DFT results

Calculations on InNb₁₄W in P4/mmm, no. 123 with r2SCAN (remark: metallic, and in good metals electrons carry most of the heat) yield a ratio of bulk to shear moduli (K/G) of 5.28, a longitudinal elastic wave velocity (vl) of 4.90 km s⁻¹, a vt of 1.90 km s⁻¹, a Debye-averaged speed of sound of 2.16 km s⁻¹, a Debye characteristic temperature of 245 K and a minimum lattice thermal conductivity of 0.70 W m⁻¹ K⁻¹.

With r2SCAN, we obtain for C₂GeSi₃ in Pmn2₁, no. 31 an a-axis length of 3.121 angstrom, a cell length b of 10.79 angstrom, a c of 4.567 angstrom, a ρ of 3.905 g/cm^3, an average nearest-neighbor distance of 1.977 angstrom and a minimum atomic pair distance r_min of 1.890 angstrom.

With r2SCAN, we obtain for MgY₂ in Cmcm, no. 63 a second-order elastic constant C44 of 4.0 GPa, a second-order elastic constant C55 of 40.4 GPa and a second-order elastic constant C66 of 39.1 GPa.

Calculations on AgAsEu in P6₃/mmc, no. 194 with r2SCAN yield a second-order elastic constant C11 of 134 GPa, a second-order elastic constant C12 of 55.6 GPa, a second-order elastic constant C13 of 30.8 GPa, a second-order elastic constant C33 of 66.9 GPa and a second-order elastic constant C44 of 32.8 GPa.

Calculations on Ag₂Se₄Tl₂U in C2/m, no. 12 with r²SCAN+rVV10 yield a conduction-band effective mass of 3.80 m_0.

Calculations on a two-dimensional (2D) nanosheet of SSe₃Zr₂ with HSE06@PBE yield an EA of 4.71 eV.

With TM, we obtain for AuMgSb in F4̄3m, no. 216 (+2% (001) biaxial strain, out-of-plane dimension fixed) a DOS within ~0.2 eV of EF of 0.184 states/eV per atom, an average vF of 6.689 10⁵ m/s, an E(ε) − E(0) of 9.060 meV/atom and a mean in-plane stress σ∥ (positive = tensile) of 3.117 GPa.

In the lab, MgMoO4 (C2/m) shows a volume of 13.23 Å³/atom (293 K, diffraction). Calculations on MgMoO4 in C2/c with LDA yield a mean atomic volume of 10.9 Å³ per atom.

With r²SCAN+U, we obtain for BaCo₄O₁₂Sr₃ in P1, no. 1 a main component Vzz of the EFG tensor at Ba of 12.0 ×10²¹ V/m², an EFG asymmetry (Ba) of 0.10, a modulus of the barium nuclear quadrupole coupling e²Qq/h of 68.6 MHz and a highest nuclear quadrupole resonance frequency of barium of 34.3 MHz.

Calculations on monoclinic double perovskite NbO₆ScSr₂ with r²SCAN+rVV10 yield a bulk modulus B0 of 166 GPa.

With r²SCAN with HSE06 band edges, we obtain for the point defect V_Ge in phenacite-type Ge₃N₄ a no. of unpaired electrons for defect charge 0 of 0.00, a no. of unpaired electrons for defect charge -1 of 1, a no. of unpaired electrons for defect charge -2 of 0.00, a no. of unpaired electrons for defect charge -3 of 1 and a no. of unpaired electrons for defect charge -4 of 0.00.

As measured, O2Si (amorphous, glass) has a formation enthalpy of -903.49 kJ/mol, or -3.1213 eV/atom. Calculations on O₂Si in I4/m, no. 87 with PBEsol yield a formation energy of -2.73 eV/atom.

With r2SCAN, we obtain for Co₂Mo₃N in P4₁32, no. 213 an elastic shear modulus of 97.1 GPa, a tensile modulus of 261 GPa, a Poisson's ratio of 0.34, a ρ of 9.54 g/cm^3, a bulk modulus B of 279 GPa and a universal elastic anisotropy index of 0.23.

Calculations on titanite-type AlCaO₅Ta with r2SCAN yield an elastic shear modulus of 47.4 GPa, a tensile modulus of 126 GPa, a Poisson's ratio of 0.33, a ρ of 5.41 g/cm^3, a bulk modulus B of 112 GPa and a universal elastic anisotropy index of 5.6.

With r2SCAN, we obtain for Ag₂Au₃Ga₂ in C2/m, no. 12 a main component Vzz of the EFG tensor at Ag of 4.08 ×10²¹ V/m², an EFG asymmetry (Ag) of 0.09, a main component Vzz of the EFG tensor at Ga of 6.45 ×10²¹ V/m², an EFG asymmetry (Ga) of 0.54, a modulus of the gallium nuclear quadrupole coupling e²Qq/h of 26.7 MHz and a highest nuclear quadrupole resonance frequency of gallium of 14.0 MHz.

With PET-OMat-S (machine-learned potential), we obtain for Al₃Co₄Ge in P4/mmm, no. 123 a formation energy of -0.47 eV/atom.

Calculations on K3Mg2F7 in I4/mmm with r²SCAN+D3(BJ)-ATM (remark: without LO-TO splitting) yield an ω_max(Γ) of 496 cm⁻¹.

With r²SCAN shifted to the HSE06 gap, we obtain for Li3BaP2 in C2/m a calculated onset–gap separation (E_onset − E_gap) of 0.67 eV, a direct optical absorption onset E_onset at 10 μm⁻¹ of 2.61 eV, an α at 589 nm (direct transitions only) of 7.0 per μm and a maximum theoretical PV efficiency for a 0.5-micrometer-thick absorber (direct absorption only) of 17.6 %.

Calculations on Pt₃V₅ in P4̄m2, no. 115 with r2SCAN yield a mean atomic volume of 14.0 Å³ per atom.

With r2SCAN, we obtain for B₆BrCs₃H₁₂Se₄ in P6₃mc, no. 186 a Cs c-axis RMS displacement at 298 K of 0.164 angstrom, a √⟨u_⊥c²⟩ of Cs at 298 K of 0.186 angstrom, a B c-axis RMS displacement at 298 K of 0.157 angstrom, a √⟨u_⊥c²⟩ of B at 298 K of 0.162 angstrom, a H c-axis RMS displacement at 298 K of 0.222 angstrom and a √⟨u_⊥c²⟩ of H at 298 K of 0.226 angstrom.

Calculations on the point defect Co_Ge in Ge₈SSe₇ in P1̄, no. 2 (site multiplicity 2, Wyckoff letter i, coordinates 0.33, 0.73, 0.63) with r²SCAN+rVV10 with HSE06 band edges yield a transition level ε(-1/0) measured from the VBM of 0.67 eV and a transition level ε(-1/0) measured down from the CBM of 0.74 eV.

Calculations on p-type transport in Ba₄HfO₆ in R3̄c, no. 167 with HSE06+SOC yield a thermoelectric power at 600 K and a carrier density of 1e+18 cm⁻³ of 676 uV/K, a thermoelectric power at 600 K and a carrier density of 1e+19 cm⁻³ of 478 uV/K, a thermoelectric power at 600 K and a carrier density of 1e+20 cm⁻³ of 287 uV/K and a thermoelectric power at 600 K and a carrier density of 1e+21 cm⁻³ of 129 uV/K.

Calculations on MnScSi in P6̄2m, no. 189 with r²SCAN+rVV10 yield a mean atomic volume of 16.3 Å³ per atom.

With HSE06, we obtain for Cs₈F₂₁H₃K₄La₄ in P1̄, no. 2 a calculated Eg of 4.33 eV.

With r2SCAN, we obtain for BiGeLaO₅ in Pbca, no. 61 a main component Vzz of the EFG tensor at La of -5.88 ×10²¹ V/m², an EFG asymmetry (La) of 0.88, a modulus of the lanthanum nuclear quadrupole coupling e²Qq/h of 29.3 MHz, a highest nuclear quadrupole resonance frequency of lanthanum of 5.76 MHz, a main component Vzz of the EFG tensor at Bi of -53.7 ×10²¹ V/m² and an EFG asymmetry (Bi) of 0.16.

With r2SCAN, we obtain for AlMoTiV in F4̄3m, no. 216 a ⟨q_Bader⟩(Ti) of 1.09 e, a ⟨q_Bader⟩(V) of 0.43 e, a ⟨q_Bader⟩(Mo) of -1.26 e and a ⟨q_Bader⟩(Al) of -0.26 e.

With r2SCAN, we obtain for AsNSr₃ in Pnma, no. 62 a bulk modulus B0 of 51 GPa.

Calculations on Al₅As₄InP₂ in Cm, no. 8 with PBEsol yield a hole conductivity effective mass (directional harmonic mean) of 0.251 m_0.

Calculations on PuRbS₄Si in P1̄, no. 2 with r²SCAN+rVV10 yield a hole mass 6° off the (010) normal of 14 m_0 and a valence-band hole effective mass at an angle of 6° to a of 37 m_0.

Calculations on N on O's site next to Sb on Sn's site in rutile SnO2 in P42/mnm with HSE06 (remark: N_O–Sb_Sn(+6) may not be converged; the host may rearrange around N_O–Sb_Sn(+6)) yield a metastable transition level ε(+5/+6) measured from the VBM of 0.93 eV and a metastable transition level ε(+5/+6) measured down from the CBM of 1.91 eV.

Calculations on TiIrCu in I4mm with r2SCAN yield a mean atomic volume of 13.9 Å³ per atom.

Calculations on the point defect Mg_Ga in Ag₂AlGaS₄ in I4̄, no. 82 with r²SCAN with HSE06 band edges (remark: further charges may be stable) yield a transition level ε(-1/0) measured from the VBM of 0.60 eV and a transition level ε(-1/0) measured down from the CBM of 2.11 eV.